| compound | symmetry | system | functional | remark | result | experiment |
|---|---|---|---|---|---|---|
| Y$_3$Pd$_{20}$P$_6$ | Fm-3m | - | DFT (r2SCAN) | - | elastic constant (C11) 234 GPa; elastic constant (C12) 130 GPa; elastic constant (C44) 31.6 GPa | - |
| BiMnInO6 | P-31c | - | r2SCAN+U and HSE06 | - | static dielectric constant 15.2 | - |
| BaPdAg2Ga4 | R-3m | - | DFT (r2SCAN) | - | permittivity at 633 nm (ε1) -4.7; permittivity at 633 nm (ε2) 19 | - |
| Sr$_3$Ga$_3$Ge$_2$SbO$_{14}$ | P321 | (0001) plane strained biaxially by +3%, remaining dimensions unchanged | hybrid DFT (HSE06) | - | computed band gap 4.69 eV | - |
| Mg$_2$H$_2$O$_3$ | P-3m1 | under uniaxial strain of -2% in the [11-20] direction | HSE06+D3 | - | lattice constant a 3.036 Å; lattice constant c 7.312 Å; density 2.843 g/cm³; mean distance to the nearest neighbour 1.428 Å; shortest distance from O to its first shell of neighbours 0.957 Å; longest distance from O to its first shell of neighbours 2.151 Å | - |
| AgAuP$_3$ | C2/m | evaluated at temperature T = 300 K | DFT (r2SCAN) | - | lattice thermal conductivity 2.7 W/(m K); isotopically pure lattice thermal conductivity 2.7 W/(m K); lattice thermal conductivity in 100 nm grains 2.2 W/(m K); lattice thermal diffusivity 1.4 mm²/s; isochoric heat capacity 1.87 MJ/(m³ K); heat capacity weighted anharmonic linewidth percent of frequency 3.7 | - |
| antimony selenide (Sb$_2$Se$_3$) | C2/m | - | HSE06+D3(BJ) | - | computed band gap 0.33 eV | Sb2Se3 (Pnma): band gap 1.2 eV (300 K) |
| K$_2$In$_2$SnSe$_6$ | C2/m | - | r2SCAN+rVV10 | - | field gradient Vzz (K) -1.69 ×10²¹ V/m²; field gradient's asymmetry (K) 0.07; quadrupole coupling size (K) 2.46 MHz; highest NQR line (K) 1.23 MHz; field gradient Vzz (In) 0.88 ×10²¹ V/m²; field gradient's asymmetry (In) 0.58 | - |
| La3Cu2Al3 | Cmcm | (010) surface, ending in La over 2 La | DFT (r2SCAN) | - | tensile surface stress averaged over directions 1.3 N/m | - |
| ordered Ba$_{1.5}$Sr$_{0.5}$CaWO$_6$ | P1 | - | DFT (r2SCAN) | - | electron mass (at 27° from [01−1]) 0.77 m_e; electron mass (at 15° from the normal to the bc plane) 0.92 m_e; electron mass (at 5° from [111]) 1.4 m_e | - |
| orthorhombic bismuth selenide | Pnma | - | hybrid DFT (HSE06) | - | computed band gap 1.54 eV | Bi2Se3 (tetradymite, R-3m): band gap 0.27 eV (298 K) |
| cubic Ti$_3$AlN(111) on cubic Cu(111), coincidence cell 2 | - | - | r2SCAN+rVV10 | - | work of separation 3.91 J/m²; shortest distance across 2.37 Å; contact potential -0.300 eV | - |
| Ag$_2$GaO$_4$ | I4$_1$/a | - | DFT (r2SCAN) | - | volume 11.5 Å³ per atom | - |
| tetragonal perovskite barium titanate | - | -1.6% biaxial strain parallel to (110) | DFT (r2SCAN) | - | volume 12.7 Å³ per atom | unstrained BaTiO3 (P4mm): volume 12.85 Å³/atom (diffraction) |
| TmAuAl | Pnma | - | DFT (r2SCAN) | metallic, and in good metals electrons carry most of the heat | bulk over shear modulus 2.15; longitudinal sound speed 4.03 km/s; transverse sound speed 2.16 km/s; mean sound speed 2.41 km/s; Debye temperature 265 K; minimum lattice thermal conductivity 0.63 W/(m K) | - |
| Zr$_2$TiAgC | P4/mmm | - | DFT (r2SCAN) | - | states at the Fermi level 0.53 per eV per atom | - |